Calculations on Lu5AlTeO12 [C2, no. 5] (temperature: 300) with HSE06 hybrid DFT yield a lattice thermal conductivity along c at 300 K by the Boltzmann equation in HSE06 of 8.29 W/(m K).

With r2SCAN meta-GGA, we obtain for Ni2Zn2Ga [C2/m] a permittivity at 633 nm (ε1) of -2.6 and a permittivity at 633 nm (ε2) of 12.

With SevenNet-0 (machine-learned potential), we obtain for Cd2Mg2SSe3 [P3m1, no. 156] a lowest optical phonon at the zone centre (negative if imaginary) of 33.50 cm⁻¹.

Calculations on Cs3GeTe3 [C2/c, no. 15] with r2SCAN+rVV10 yield a volume of 44 Å³/atom. Experiment gives it a volume of 43.44 Å³/atom (diffraction).

With mTASK, we obtain for a 2D sheet of WSSe [Pnnm, no. 58] (thickness of 2 layers) a surface electron affinity of 3.4 eV.

Calculations on p-type transport in Mg3Ga2S6 [R3, no. 146] with r2SCAN+SOC yield a Seebeck coefficient at 900 K (doping 1e+18 per cm³) of 748 μV/K, a Seebeck coefficient at 900 K (doping 1e+19 per cm³) of 550 μV/K, a Seebeck coefficient at 900 K (doping 1e+20 per cm³) of 351 μV/K and a Seebeck coefficient at 900 K (doping 1e+21 per cm³) of 150 μV/K.

With r2SCAN+rVV10, we obtain for GaPO4(01−12) with a Bi(0001) overlayer (remark: this method failed a lab check: a work of adhesion's change between two substrates) a work of separation of 0.32 J/m², a work of adhesion (at most twice the metal's surface energy) of 0.32 J/m² and a contact angle of 88 degrees.

Calculations on Cs2In2As2O7 [Imm2, no. 44] with r2SCAN meta-GGA yield an electron mass (along b) of 1.0 m_e, an electron mass (along c) of 1.2 m_e and an electron mass (along a) of 1.4 m_e.